Computed values

1. Zn2Ge2As3P (space group C2, no. 5), conduction electrons: HSE06 + SOC S (300 K, doping 1e+18 cm⁻³) -297 μV K⁻¹, S (300 K, doping 1e+19 cm⁻³) -184 μV K⁻¹, S (300 K, doping 1e+20 cm⁻³) -95 μV K⁻¹, S (300 K, doping 1e+21 cm⁻³) -41 μV K⁻¹
2. NaCe3S6 (space group Cmc21): r2SCAN Bader volume averaged over Na sites 9.6 Å³, Bader volume averaged over Ce sites 19.1 Å³, Bader volume averaged over S sites 29.8 Å³
3. Cd3Sn (space group Pm-3m, no. 221): r2SCAN+rVV10 mass density 8.28 g/cm³, energy relative to competing phases 82 meV/atom, atomization energy per atom 1.78 eV atom⁻¹, DOS at EF 0.42 per eV per atom
4. HfZrTiSe6 (space group P312, no. 149): r2SCAN+rVV10 volume 24.4 Å³ per atom
5. La2CoGa4Sn2 (space group I4/mmm, no. 139): r2SCAN incompressibility 70 GPa
6. MoO3-II (space group P21/m), -1.5% biaxial strain in the (001) plane: HSE06 computed bandgap energy 2.93 eV; vs experiment: unstrained MoO3 (orthorhombic alpha-MoO3, Pnma): band gap = 3.2 eV
7. SrMnSn3 (space group Pm-3m, no. 221), lattice fixed to that of SrMnGa3: PBEsol+DMFT largest paramagnetic-state d-shell local moment at long times 1.387 μ_B, largest unscreened (instantaneous) d-shell local moment 2.213 μ_B, quasi-particle mass in units of the bare band mass 2.555
8. amorphous In50Hf30Ga20 oxide: r2SCAN+rVV10 (remark: a learned potential made the glass) average Ga Born effective charge Z* 3.00 e, average Hf Born effective charge Z* 4.77 e, average In Born effective charge Z* 3.31 e, average O Born effective charge Z* -2.24 e
9. Np2SbO2 (space group I4/mmm, no. 139): r2SCAN+rVV10 largest local moment 3.16 μ_B, saturation magnetization 0.00 T, absolute value of the spin polarization at EF 0.00 %, min(E_non-FM) − EFM -85 meV per magnetic atom
10. SrUO2(TeO3)2 (space group C2/m): r2SCAN+rVV10 minimum U–O interatomic distance 1.82 Å, minimum Te–O interatomic distance 1.84 Å, minimum Sr–O interatomic distance 2.46 Å
11. α-HfF4: r2SCAN slope of Eg versus pressure 16.4 meV/GPa, computed change in band gap per unit volumetric strain -1.87 eV, computed direct band gap deformation potential ∂Eg,dir/∂ln V -1.89 eV, modulus of hydrostatic compression 114 GPa
12. Hf3NbV8 (space group R3m, no. 160): r2SCAN computed band gap in the presence of spin-orbit coupling 0.00 eV
13. La2Zn15Al2 (space group R-3m): r2SCAN ε′(633 nm) -4.8, imaginary part of the relative permittivity at 633 nm 44
14. Hf2TiS6 (space group C2/m, no. 12): r2SCAN+rVV10 ⟨d⟩ from the S site to its 3 NNs 2.503 Å
15. LaYGaAl (space group F-43m, no. 216): HSE06 lowest optical phonon frequency at Γ (imaginary shown as negative) 137.5 cm-1
16. TaBO4 (100) [I41/amd]/BaTiO3 (110) [P4mm] interface: r2SCAN+rVV10 with HSE06 band edges valence band lineup (film measured from the substrate) 0.214 eV, conduction band lineup (film measured from the substrate) 2.22 eV